r²SCAN+D4 gives YCuSeS in P21/c a magnetic moment of 0.00 μB/atom.
vdW-DF-cx gives LiBe2H3I2 in P321, No. 150 an average volume per atom of 17.3 Å^3/atom.
DFT-r2SCAN predicts that Li2ZrWO6 in R3, No. 146 has a mass per unit volume of 5.96 g/cm^3, an energy relative to the most stable decomposition products of 48 meV atom⁻¹ and an atomisation energy per atom of 6.16 eV/atom.
DFT-PBE gives VGa2 in P6/mmm, No. 191 an average volume per atom of 14.9 Å^3/atom.
rev-vdW-DF2 predicts that CdAlGaS4 in I-4, No. 82 (-1% biaxial strain in the (110) plane) has a CBM effective mass of 0.23 mₑ.
DFT-r2SCAN gives RaBa3Nb4O14 in P21, No. 4 a mass per unit volume of 6.07 g/cm^3, an energy relative to the most stable decomposition products of 17 meV atom⁻¹ and an atomisation energy per atom of 6.47 eV/atom.
DFT-r2SCAN predicts that Ca4Rh9Pb3B2 in P-6m2 has a mass per unit volume of 9.08 g/cm^3, an atomisation energy per atom of 4.79 eV/atom and a total DOS at the Fermi energy of 0.382 per eV per atom.
r²SCAN+U gives RbAgMnO3 in P21/m, No. 11 a mass per unit volume of 5.04 g/cm^3 and an energy relative to the most stable decomposition products of 42 meV atom⁻¹.
DFT-r2SCAN gives body-centered cubic Mo (+3% uniaxial strain along [111]) a density of states within about 0.2 eV of the Fermi energy of 0.567 states/eV per atom, an average v_F of 8.402 10⁵ m/s, a direction-averaged ω_p of 8.542 eV, a free-carrier plasma energy in the ab plane of 8.515 eV, a free-carrier plasma energy in the c direction of 8.597 eV and a (ρλ)_avg over directions of 6.337 10⁻¹⁶ Ω m². Experiment gives Mo (Im-3m) a product of resistivity and mean free path of 7.7 10⁻¹⁶ Ω m² (film, 295 K, by Fuchs' model, Fuchs-Sondheimer fit of resistivity against thickness). Experiment gives unstrained Mo (Im-3m) a plasma energy of 5.78 eV (from infrared Drude fit, optical) and a plasma energy of 7.46 eV (by Drude fit to optical constants).
DFT-r2SCAN predicts that CaMg2P2 in P-3m1, No. 164 has an incompressibility of 61 GPa.
r²SCAN+rVV10 predicts that Hf2NSe2 in P-3m1, No. 164 has a mass per unit volume of 9.40 g/cm^3, an energy relative to the most stable decomposition products of 158 meV atom⁻¹, an atomisation energy per atom of 6.29 eV/atom and a total DOS at the Fermi energy of 0.23 per eV per atom.
DFT-PBE predicts that InGaNAs in P3m1, No. 156 has a density of states within about 0.2 eV of the Fermi energy of 0.293 states/eV per atom and an average v_F of 3.357 10⁵ m/s.
GW (G₀W₀@PBE) predicts that beta-Li3Sb has a theoretical E_g (direct) of 3.366 eV. Experiment gives Li3Sb (Fm-3m) a smallest direct gap of 3.1 eV (film, optical).
r²SCAN+rVV10 predicts that Fr2AgTaS4 in C2, No. 5 has a mass per unit volume of 5.47 g/cm^3 and an energy relative to the most stable decomposition products of -29 meV atom⁻¹.
DFT-PBEsol gives NaSnN in P63mc, No. 186 a heat of formation of -0.18 eV/atom.
revPBE gives rock-salt NaCl in Fm-3m, No. 225 (at 4 GPa) a CBM effective mass of 0.40 mₑ.
DFT-r2SCAN gives HfNbB2 in P4/mmm, No. 123 a heat of formation of -0.59 eV/atom.
DFT-PBEsol predicts that ordered SrTe0.5Se0.5 in P4/mmm, No. 123 has a mass per unit volume of 4.780 g/cm^3, a ⟨d_NN⟩ of 3.212 Å, an average distance between Se and its 6 nearest neighbours of 3.213 Å and an average distance between Te and its 6 nearest neighbours of 3.213 Å.
GFN1-xTB (tight binding) gives InAl2P2As in I-4m2 (+1.5% biaxial strain in the (001) plane) an average volume per atom of 23.0 Å^3/atom.
GFN1-xTB (tight binding) gives graphite (C) in P63/mmc (+1% biaxial strain in the (0001) plane, other dimensions held) a strain energy of 7.788 meV atom⁻¹ and an average in-plane normal stress (+ tensile, − compressive) of 14.24 GPa.
DD-r²SCANH with spin-orbit coupling gives defect chalcopyrite HgGa2Te4 a theoretical VBM–CBM gap of 1.33 eV.
DFT-PBEsol predicts that InAuAgSb in P3m1, No. 156 has an incompressibility of 83 GPa.
DFT-PBEsol predicts that TaVWC2 in R3m, No. 160 has an electron-phonon resistivity at 300 K of 33.4 μΩ·cm.
DFT-r2SCAN predicts that NaBiF4 in R-3m, No. 166 has a heat of formation of -2.69 eV/atom.